Simulation summary

According to r2SCAN, B2 La1 N3 Ni2 Y2 in I4/mmm has a small-sphere absorption in water over the 400–700 nm range of 15 μm²/μm³ and a small-sphere absorption in water over the 700–1350 nm range of 14 μm²/μm³.
According to r2SCAN+rVV10, LiCl(100) on a CuInSe2(101) substrate has an interfacial work of separation of 0.182 J/m^2, a minimum interfacial distance of 2.66 Å and an interface dipole potential step ΔV of -0.819 eV.
At the HSE06 level, an interstitial hydrogen atom (H_i) in ordered LiTa0.5Nb0.5O3 in R3 shows a zero-phonon line for hole capture in charge state 0 of 4.31 eV, a relaxation energy E_rel (hole capture, initial charge 0) of 1.00 eV, an avg. phonon energy (h⁺ capture at q = 0) of 90 meV, a lower bound on the Huang–Rhys factor S for hole capture in charge state 0 of 11.1, a classical barrier height Eb for nonradiative h⁺ capture at q = 0 of 2.73 eV and a photoluminescence peak energy for radiative recombination of a valence-band hole with the defect in charge state 0 of 3.31 eV.
At the PBEsol level, Al1 In1 Te3 in R32 (remark: without LO-TO splitting) shows a highest Γ-point phonon frequency of 254 cm-1.
According to CAM-B3LYP, Ag3PO4 in P-43n (on the r2SCAN structure) has a calculated bandgap of 4.99 eV.
At the HSE06 + SOC level, HgAl2Te4 in I-4 shows an undoped electrical conductivity over relaxation time along the a axis at 900 K of 0.00021 ×10¹⁸ per Ω m s and a conductivity-to-relaxation-time ratio (undoped, c direction, 900 K) of 0.00013 ×10¹⁸ per Ω m s.
At the AM05 level, Au1 C1 Nb2 in R-3m ((10-10)-plane biaxial strain: +1.5%, cell clamped out of plane) shows a D(E) averaged from about 0.2 eV below to about 0.2 eV above EF of 0.508 states/eV per atom and a Fermi-surface average of vF of 4.641 10⁵ m/s.
At the r2SCAN level, Cu3 K1 O4 in Cmmm shows a net magnetic moment μ of 0.00 μB/atom.
At the r2SCAN shifted to the HSE06 gap level, Au1 Bi1 O3 in Cmcm shows a long-wavelength refractive index of 2.73, an optical dielectric constant of 7.48, a refractive index at a wavelength of 589 nm of 3.20, a birefringence in the long-wavelength limit of 0.933, a birefringence (λ = 589 nm) of 1.684 and a direct absorption onset at α = 1 μm⁻¹ of 2.32 eV.
At the PBEsol level, Bi1 Ni1 Se1 in Pmn21 shows an enthalpy of formation of -0.27 eV/atom.
At the r2SCAN level, Li10 O9 Zn4 in P42/nmc shows an average phonon frequency of the Li atoms of 461 cm-1, an average phonon frequency of the Zn atoms of 183 cm-1 and an average phonon frequency of the O atoms of 412 cm-1.
At the r2SCAN+rVV10 level, F-43m GaSb(110) on F-43m CdS(110) shows an interfacial work of separation of 1.21 J/m^2, a minimum interfacial distance of 2.35 Å and an interface dipole potential step ΔV of -0.208 eV.
At the r2SCAN+rVV10 level, Ag1 P1 Rb2 S4 in P-1 (300 K) shows a 50% quantile of the κL-weighted phonon frequency distribution for a 100 nm grain size of 25 cm-1 and a 90% quantile of the κL-weighted phonon frequency distribution for a 100 nm grain size of 124 cm-1.
According to r2SCAN+rVV10 shifted to the HSE06 gap, Cs1 P4 Rb4 in C2/m has a calculated onset–gap separation (E_onset − E_gap) of 0.40 eV, a direct absorption onset at α = 10 μm⁻¹ of 0.92 eV, a coefficient of direct absorption for 589 nm light of 1.9 per μm and an ideal solar conversion efficiency of a 0.5 micron thick PV cell without phonon-assisted absorption of 11.4 %.
At the HSE06 level, a substitutional aluminum impurity at the zinc site (Al_Zn) in zinc-blende ZnS in F-43m (remark: shallow levels aren't counted) shows an only stable charge state of 1 e.
According to r2SCAN, Fr1 P2 Ru2 in I4/mmm has an enthalpy of formation of -0.70 eV/atom.
At the r2SCAN+rVV10 with HSE06 band edges level, In on Cu's site in Cu2InAlTe4 in I-4 (site 2c at 0 0.5 0.25, in the growth that favours it most) (remark: further charges may be stable) shows a formation energy at the VBM for charge state +2 of -0.06 eV, a formation energy at the VBM for charge state 0 of 1.66 eV, a formation energy at the VBM for charge state -1 of 3.51 eV and a formation energy at the VBM for charge state -2 of 4.75 eV.
According to LDA, Se6 Sn2 Zr1 in P-3m1 (remark: doubtful: it includes the strain energy of another functional's geometry) has an enthalpy of formation of -0.65 eV/atom.
At the r2SCAN+D4 level, the (111) surface of Br3 Nb2 Te1 in C2/m shows a surface energy per unit area of 0.20 J/m^2.
At the r2SCAN level, Al1 Se8 V4 in F-43m shows a net magnetic moment μ of 0.38 μB/atom.
In experiments on Ga0.25Al0.75N (alloy, wurtzite, P63mc), the band gap is 5.25 eV (film, 300 K, deep-UV photoluminescence). At the GW (G0W0@r2SCAN) level, ordered Ga0.25Al0.75N in P-4m2 shows a calculated bandgap of 4.74 eV.
At the r2SCAN level, Ga3 Ir4 Mn1 in Im-3m shows a bulk modulus B of 242 GPa.
According to r2SCAN, Ge3 K3 N5 in P-1 has a largest principal value of the r2SCAN BTE lattice thermal conductivity tensor at 300 K of 4.34 W/(m K).
At the PET-OMAD-S (machine-learned potential) level, cadmium monoxide (CdO) in R3m shows a lowest Γ-point phonon frequency excluding acoustic modes (imaginary reported as negative) of 39.99 cm-1, a mean phonon thermal conductivity κph at a temperature of 300 K of 8.818 W/(m K), a phonon thermal conductivity perpendicular to the c-axis at 300 K of 9.142 W/(m K), a c-axis lattice thermal conductivity at 300 K of 8.172 W/(m K) and a mean κ_lat of the monoisotopic crystal at T = 300 K of 9.085 W/(m K).